Task: estimate the AM05 result for magnesium gallium selenide (MgGa$_2$Se$_4$) [Fd$\bar{3}$m].
Answer: theoretical band gap 0.8 eV
In the lab, MgGa2Se4 (defect chalcopyrite-like, tetragonal, I-4) shows a band gap of 2.96 eV (powder, 300 K, UV-Vis-NIR diffuse reflectance).

Q: What does DFT (LDA) give for ZrRhPdAu [Pmmm] (-0.8% uniaxial strain along [010])?
A: The theoretical band gap is 0.0 eV.

Task: estimate the DFT-PBEsol result for CGaTi$_2$ MAX phase [P6$_3$/mmc] (under biaxial strain of -1.5% in the (11$\bar{2}$0) plane).
Answer: volume 13 Å³ per atom

Q: What does r2SCAN+rVV10 give for AsCa$_3$Cl$_3$ [Pm$\bar{3}$m] (at a temperature of 300 K)?
A: The cubic forces at classical thermal displacements percent of harmonic is 18, the four phonon percent of heat carrying phonons scattering is 23 and the tunnelling percent of conductivity is 5.

Task: estimate the DFT (r2SCAN) result for HfTa2Nb3 [P4/mmm].
Answer: bulk modulus 161 GPa

Q: What does r2SCAN with HSE06 band edges give for C on O's site in Sc2(SeO3)2(SeO4) [P21/c] (site 4e at 0.27 0.72 0.88, in equilibrium with the phases into which the crystal would decompose)?
A: The formation energy with Fermi level at valence band top (charge -1) is 7.21 eV and the formation energy with Fermi level at valence band top (charge -2) is 11.09 eV.

Task: estimate the r2SCAN+rVV10 result for the P$\bar{3}$m1 MgBr$_2$(0001)/I4$_1$/amd HfSiO$_4$(100) interface.
Answer: work of separation 0.246 J/m², shortest distance across 3.18 Å and interface dipole -0.130 eV

Q: What does r2SCAN+U give for magnesium iron oxide (Mg$_2$FeO$_4$) [Cmmm] (at a temperature of 300 K)?
A: The frequency below which heat is carried in 100 nm grains (50%) is 195 cm-1 and the frequency below which heat is carried in 100 nm grains (90%) is 409 cm-1.